* C18H4Cl4As4S4 (P-1): rVV10 (remark: doubtful: the cells may differ in a second way, such as a distortion that only some of them made, so their differences needn't come from the stated change) harmonic mean of the directional hole effective masses 3.125 mₑ
* TiAuGa (F-43m): LMBJ (remark: doubtful) harmonic mean of the directional hole effective masses 0.976 mₑ
* ordered Cd0.6Hg0.4S0.8Se0.2 (I-4m2): DFT (LDA) (remark: doubtful: the gap is so narrow that the bands may be inverted) harmonic mean of the directional hole effective masses 0.115 mₑ
* Sr2Au2SSeF2 (P4mm): AM05 harmonic mean of the directional hole effective masses 0.435 mₑ
* ordered PbSnS1.5Te0.5 (Amm2): DFT (LDA) (remark: doubtful: the gap is so narrow that the bands may be inverted) harmonic mean of the directional hole effective masses 0.122 mₑ
* Ca3Ga2O6 (I4/mmm): DFT (r2SCAN) harmonic mean of the directional hole effective masses 1.075 mₑ
* SrCa2Te3 (P-3m1): DFT (r2SCAN) harmonic mean of the directional hole effective masses 0.360 mₑ
* CsNaH2 (R3m): PBEsol+D4 harmonic mean of the directional hole effective masses 0.767 mₑ, G_VRH 8.03 GPa, Young's modulus (Voigt–Reuss–Hill average) 20.34 GPa, C11 25.95 GPa, C12 10.51 GPa
* CFN (Imm2), under 3 GPa: r²SCAN+D3(BJ) (remark: doubtful) harmonic mean of the directional hole effective masses 2.435 mₑ
* C6H5BrN2 (P-1), under 2 GPa: HSE06+D3 (remark: doubtful) harmonic mean of the directional hole effective masses 3.249 mₑ
* chalcopyrite lithium selenogallate: DFT (r2SCAN) harmonic mean of the directional hole effective masses 0.489 mₑ
* AlSiO3 (P-31m): GLLB-SC harmonic mean of the directional hole effective masses 0.979 mₑ
* NaAs3O4I2 (Amm2): r²SCAN+D3(BJ) harmonic mean of the directional hole effective masses 0.557 mₑ
* CaBrCl (calcium bromide chloride) (Cmmm): DFT (LDA) harmonic mean of the directional hole effective masses 1.784 mₑ
* AgSO3 (silver dithionate) (P21/m): mBEEF harmonic mean of the directional hole effective masses 1.542 mₑ
* PdGeS2Se (C2/m): DFT (LDA) harmonic mean of the directional hole effective masses 1.144 mₑ
* MgCd5S6 (C222): BEEF-vdW harmonic mean of the directional hole effective masses 0.400 mₑ
* La2ScInO6 (P21/c): DFT (LDA) (remark: doubtful) harmonic mean of the directional hole effective masses 1.333 mₑ
* C8H5ClN4 (P-1), under biaxial strain of +1% in the (001) plane, other dimensions fixed: DFT (r2SCAN) (remark: doubtful: a control may not isolate what it is meant to, or may not be quite as described) harmonic mean of the directional hole effective masses 2.193 mₑ
* Ba2AsI (R3m): TASK (remark: doubtful) harmonic mean of the directional hole effective masses 2.427 mₑ
* ordered AlAs0.4Sb0.6 (R3m): r²SCAN+SOC harmonic mean of the directional hole effective masses 0.224 mₑ
* C6H22Br4N2Sn (P-1), under 3 GPa: rVV10 harmonic mean of the directional hole effective masses 1.817 mₑ
* LiCdCl3 (C2/m): vdW-DF3-opt1 harmonic mean of the directional hole effective masses 1.545 mₑ
* Pb2SeBr2 (R-3m), -2.4% uniaxial strain along [1-100]: rev-vdW-DF2 harmonic mean of the directional hole effective masses 0.504 mₑ, total energy per atom referenced to zero strain 1.936 meV/atom, uniaxial stress (tension positive) -0.754 GPa
* Sc3InGaN5 (Imm2), -4.5% biaxial strain in the (001) plane, other dimensions held: DFT (r2SCAN) harmonic mean of the directional hole effective masses 0.476 mₑ, total energy per atom referenced to zero strain 83.59 meV/atom, average in-plane stress (σxx + σyy)/2 (tensile > 0) -28.54 GPa
* Y6WS12 (R-3), -2.4% biaxial strain in the (0001) plane: DFT (r2SCAN) harmonic mean of the directional hole effective masses 0.645 mₑ, total energy per atom referenced to zero strain 11.33 meV/atom, average in-plane stress (σxx + σyy)/2 (tensile > 0) -3.239 GPa
* ordered Cs0.5K0.5Te0.5Se0.5 (P3m1), uniaxial strain ∥ [11-20]: +2.4%, transverse dimensions constant: DFT (LDA) (remark: doubtful) harmonic mean of the directional hole effective masses 1.289 mₑ
* CH7N7O4 (Pc), under biaxial strain of +3.6% in the (001) plane, other dimensions fixed: DFT (LDA) (remark: doubtful) harmonic mean of the directional hole effective masses 5.657 mₑ
* orthorhombic cesium lead tribromide, under biaxial strain of -1.5% in the (010) plane, other dimensions fixed: DFT (r2SCAN) harmonic mean of the directional hole effective masses 1.447 mₑ, total energy per atom referenced to zero strain 2.150 meV/atom, average in-plane stress (σxx + σyy)/2 (tensile > 0) -0.555 GPa; vs expt.: unstrained CsPbBr3 (Pnma): hole mass 0.24 m_e (single crystal, angle-resolved photoelectron spectroscopy)
* Ba2ScNbO6 (Amm2), (010) in-plane biaxial strain of -4.5%: mBJ harmonic mean of the directional hole effective masses 0.942 mₑ
* SrSnZr2O6 (R3), under 4 GPa: DFT (r2SCAN) (remark: doubtful) harmonic mean of the directional hole effective masses 2.786 mₑ
* Sc2GaN3 (P-3m1): DFT-PBEsol harmonic mean of the directional hole effective masses 0.629 mₑ, G_VRH 116.6 GPa, Young's modulus (Voigt–Reuss–Hill average) 296.6 GPa, C11 421.3 GPa, C12 133.4 GPa